Calculations on orthorhombic cobalt ditelluride with r²SCAN yield a highest phonon frequency of 220 cm-1, a mean phonon frequency of 140 cm-1, a Debye temperature of the mean phonon frequency of 269 K, a widest phonon gap of 12 cm-1, a zero point energy of 26.0 meV/atom and an isochoric specific heat at 298 K of 0.228 J/(g K). In the lab, it shows a Debye temperature of 273.1 K (orthorhombic marcasite, single crystal, calorimetric, heat capacity).
With r²SCAN, we obtain for tetragonal SmRuGe in P4/nmm, no. 129 an absorption of a small sphere in water (400 to 700 nm) of 16 μm²/μm³ and an absorption of a small sphere in water (700 to 1350 nm) of 6.6 μm²/μm³.